DFT results

intermetallic Au4In (space group #12), (20-1) slab, terminated by a half layer of In over Au / r²SCAN / In surface-atom displacement along the outward normal, referenced to the slab center: -0.21 Å
lanthanum technetium oxide LaTcO5 (space group #141), pH: 7 / a Pourbaix diagram (r2SCAN, with tabulated energies of ions and oxides) / energy above the Pourbaix hull at pH = 7 and E = 1.23 V: 0.23 eV atom⁻¹ / fraction of non-O, non-H atoms dissolved or released as gas at pH 7 and 1.23 V: 100 % / V(O-containing solid products)/V(parent) at pH 7, E = 1.23 V: 0.0
intermetallic MgSc3Fe2 (space group #123) / r²SCAN / volume per atom: 17.8 Å3/atom
MnPd4B (space group Cmmm) / r²SCAN / formation enthalpy: -0.31 eV atom⁻¹